First-principles data

r²SCAN gives SrGeN (No. 129) a bulk elastic modulus of 70 GPa.
r²SCAN predicts that La3Ni (Pnma) has a bulk elastic modulus of 24 GPa.
GGA-PBEsol predicts that CsKLi2Te2 (P-3m1) has a bulk elastic modulus of 19 GPa.
r²SCAN gives Li4Hg2O3 (No. 12) a bulk elastic modulus of 42 GPa.
r²SCAN gives LaAl2 (No. 141) a bulk elastic modulus of 65 GPa. In the lab, LaAl2 (Fd-3m) shows a bulk modulus of 69 GPa.
r²SCAN predicts that MnSc3Hf3N8 (R-3m) has a bulk elastic modulus of 225 GPa.
PET-OMat-S (machine-learned potential) predicts that TaRuIrRh (No. 47) has a bulk elastic modulus of 275 GPa.
r2SCAN+rVV10 predicts that rhombohedral Bi2Se3 (R-3m) has a bulk elastic modulus of 34 GPa. As measured, Bi2Se3 (R-3m) has a bulk modulus of 32.9 GPa (powder, equation-of-state fit).
r²SCAN predicts that Y2CoGe2 (No. 12) has a bulk elastic modulus of 92 GPa.
MACE-MPA-0 (machine-learned potential) predicts that AuZnAs (No. 111) has a bulk elastic modulus of 83 GPa.
r2SCAN+rVV10 gives BaYCuTe3 (No. 11) a bulk elastic modulus of 39 GPa.
GGA-PBEsol gives Li2SnGeBr6 (R3) a bulk elastic modulus of 17 GPa.
r²SCAN gives V2CrMn3 (R-3m) a bulk elastic modulus of 262 GPa.
r²SCAN predicts that Sr2PN3 (No. 64) has a bulk elastic modulus of 112 GPa.
r2SCAN+U gives BiCoVO5 (P-1) a bulk elastic modulus of 61 GPa.
r²SCAN gives Sc5RuGa4 (No. 123) a bulk elastic modulus of 95 GPa.
r²SCAN gives SrAu8Al4 (No. 139) a bulk elastic modulus of 111 GPa.
r²SCAN predicts that Ti4GaC2S (No. 187) has a bulk elastic modulus of 165 GPa.
GGA-PBEsol predicts that Sr6Si2N (Fm-3m) has a bulk elastic modulus of 32 GPa.
PET-OMat-S (machine-learned potential) gives ordered InP0.25As0.5Sb0.25 (No. 121) a bulk elastic modulus of 47 GPa.
HSE06 predicts that Y2Pd5Si2 (P4/mmm) has a bulk elastic modulus of 137 GPa.
r²SCAN predicts that ordered Mg0.5Zn1.5Rh (No. 11) has a bulk elastic modulus of 137 GPa.
BEEF-vdW gives hcp Y a bulk elastic modulus of 42 GPa. In the lab, it shows a bulk modulus of 41.2 GPa (hexagonal).
r²SCAN predicts that SrPtGa3 (No. 107) has a bulk elastic modulus of 78 GPa.
GGA-PBEsol gives BaSrAuSb (No. 216) a bulk elastic modulus of 40 GPa.
r²SCAN gives BiPd2O4 (P-1) a bulk elastic modulus of 105 GPa.
MACE-MPA-0 (machine-learned potential) gives LiZnH3 (No. 167) a bulk elastic modulus of 30 GPa.
r²SCAN predicts that Sc3ZnC (No. 221) has a bulk elastic modulus of 100 GPa.
r²SCAN predicts that Sc4Co2Pd (R-3m) has a bulk elastic modulus of 83 GPa.
HSE06 predicts that HfIrGa5 (No. 123) has a bulk elastic modulus of 124 GPa.
r²SCAN gives Au2CuGe (P4/mmm) a bulk elastic modulus of 126 GPa.
r²SCAN predicts that Sr2Zn7In (No. 115) has a bulk elastic modulus of 55 GPa.